DFT results

compound; space group; system; experiment; method; remark; result
tetragonal NiCo₂Ga₃; P4/mmm, tetragonal; -; -; HSE06; -; lowest ω_opt(Γ) (< 0 if imaginary) 110.0 1/cm
Pd4CuSb2; P4/mmm; -; -; r²SCAN; -; product of resistivity and electron mean free path along the least favourable axis 10.6 ×10⁻¹⁶ Ω m²
rhombohedral magnesium thioaluminate; R3̄m, rhombohedral; Be_{Al}; -; r2SCAN+rVV10 with HSE06 band edges; further charges may be stable; "zero-phonon line for electron capture in charge state 0 2.19 eV; lattice reorganization energy λ (e⁻ capture, initial q = 0) 0.56 eV; average vibrational quantum for electron capture by a centre of charge 0 44 meV; lower bound to the Huang-Rhys S factor for electron capture at a centre in charge state 0 12.7; classical activation energy for non-radiative electron capture by a centre of charge 0 1.20 eV; peak photon energy emitted if electron capture by the 0 charge state is radiative 1.64 eV"
hafnium titanium aluminum oxide glass (Ti/(Hf+Ti+Al) = 0.19, Al/(Hf+Ti+Al) = 0.18); -; -; -; r2SCAN+rVV10; a learned potential made the glass; "Cahill minimum lattice thermal conductivity at 300 K 0.99 W/(m K); high-temperature k_min from the Cahill model 1.1 W/(m K); longitudinal acoustic velocity 5.13 km s⁻¹; transverse sound velocity 2.61 km s⁻¹"
monoclinic niobium diphosphide; C2/m, monoclinic; -; -; HSE06 + spin-orbit coupling; -; "undoped Seebeck coefficient along the third-best conducting direction at 300 K 89 uV/K; undoped Seebeck coefficient along the third-best conducting direction at 600 K 118 uV/K; undoped Seebeck coefficient along the third-best conducting direction at 900 K 108 uV/K"
orthorhombic Mg₂CuGa₈; Cmmm, orthorhombic; Si_{Ga} (site 1 of 3), 1 in 24; -; PBEsol; -; energy of substitution 0.53 eV
hafnium silicon titanium zirconium oxide glass (Hf₀.₅₄Si₀.₂₄Ti₀.₁₁Zr₀.₁₁O₂); -; -; -; r2SCAN+rVV10; "a learned potential made the glass; this method failed its lab check; its conductivities tend to be low"; "vibrational thermal conductivity at 100 K in the Allen–Feldman model 0.362 W/(m K); vibrational thermal conductivity at 150 K in the Allen–Feldman model 0.507 W/(m K); vibrational thermal conductivity at 200 K in the Allen–Feldman model 0.616 W/(m K); vibrational thermal conductivity at 250 K in the Allen–Feldman model 0.697 W/(m K); vibrational thermal conductivity at 400 K in the Allen–Feldman model 0.834 W/(m K); vibrational thermal conductivity at 500 K in the Allen–Feldman model 0.878 W/(m K)"
orthorhombic TiTa₂Mo; Immm, orthorhombic; -; -; r2SCAN+rVV10; -; E_f -0.06 eV per atom
tetragonal Li₂Mg₂PdPtSn₂; P4̄m2, tetragonal; -; -; r²SCAN; -; E_f -0.65 eV per atom
Fe2InSi; P4/mmm; spins ferromagnetic; -; RPA@PBEsol; doubtful: it includes the strain energy of another functional's geometry; E_f 0.03 eV per atom
trigonal Ba₃Sc₂ZrO₉; P3̄m1, trigonal; -; -; r²SCAN; -; "volume dependence of the magnetic moment, ∂ln m/∂ln V 0.33; hydrostatic bulk modulus 136 GPa"
trigonal Zn₇Ga₂; P3̄1m, trigonal; -; -; r²SCAN; -; density of states at the Fermi energy 0.26 per eV per atom
tetragonal Zr₂Pd₂InSb; I4̄2d, tetragonal; -; -; r2SCAN + spin-orbit coupling; The undoped crystal's own electrons and holes change the coefficient by 10 μV/K or more up to 10¹⁹ per cm³ at 600 K and up to 10²⁰ at 900 K, and the second set's often at heavier doping and lower temperature too. Those values, of which some even have their sign reversed, hang on the gap, and on giving electrons and holes the same relaxation time. HSE06 gives these bands a gap of 0.63 eV; "σ/τ at zero doping and T = 300 K 0.00013 ×10¹⁸ per Ω m s; σ/τ at zero doping and T = 600 K 0.070 ×10¹⁸ per Ω m s; σ/τ at zero doping and T = 900 K 0.73 ×10¹⁸ per Ω m s"
rhombohedral tungsten diboride; R3̄m, rhombohedral; -; WB2 (P6/mmm): volume = 8.03 Å³/atom (diffraction); r²SCAN; -; V/N 9.1 A^3/atom
tetragonal LaNiBN; P4/nmm, tetragonal; neutral V_{B}, B-rich; -; r²SCAN; -; "unrelaxed E_form 2.52 eV; total moment difference (final − initial) 0.0 μB"
rhombohedral Sc₄Ni₃Ga; R3̄m, rhombohedral; -; -; r²SCAN; -; "Bader volume averaged over Sc sites 11.1 Å³; Bader volume averaged over Ni sites 21.1 Å³; Bader volume averaged over Ga sites 23.0 Å³"
monoclinic CuAu₃GaAl; P2₁/m, monoclinic; -; -; r²SCAN; -; product of resistivity and electron mean free path along the least favourable axis 17.0 ×10⁻¹⁶ Ω m²
inverse Heusler Mn₂CoSi; F4̄3m, cubic; -; -; r²SCAN; -; bulk elastic modulus 168 GPa
hexagonal In₂Bi; P6₃/mmc, hexagonal; -; -; r2SCAN+rVV10; -; density of states at the Fermi level with spin-orbit coupling 0.44 per eV per atom
monoclinic calcium zirconium selenide; C2/m, monoclinic; -; -; r²SCAN; -; V/N 28.5 A^3/atom
ZrNb3Fe4Sb4; P-43m; double counting: fixed, bands: r2scan, kelvin: 600; -; r2SCAN+DMFT at 600 K with a fixed double counting, paramagnetic; -; "DMFT bandgap Eg in the PM phase 0.0 eV; DMFT mass renormalization 1.37; linear specific-heat coefficient γ (DMFT, per f.u.) 21.1 mJ/(mol K²); largest dynamically screened local magnetic moment along a single axis in the paramagnetic phase (DMFT) 0.28 μB; maximum root-mean-square z component of the instantaneous local moment in DMFT 1.69 μB"
orthorhombic NbMnNiPt; Pmmm, orthorhombic; -; -; r2SCAN + spin-orbit coupling; -; total spin magnetisation (μ₀M_spin) 0.39 T
Zn3Te2S; Cc; -; -; r2SCANh; -; static dielectric constant ε0 9.8
tetragonal SrRhNiBiSb; P4/nmm, tetragonal; 1 + 1 superlattice; -; r²SCAN; -; "mass per unit volume 8.667 g cm⁻³; mean nearest-neighbour distance 2.753 Å; cell parameter a 4.617 Å; lattice constant c 10.43 Å; mean Sb–neighbor distance (4 nearest neighbors) 2.622 Å; mean Bi–neighbor distance (4 nearest neighbors) 2.693 Å"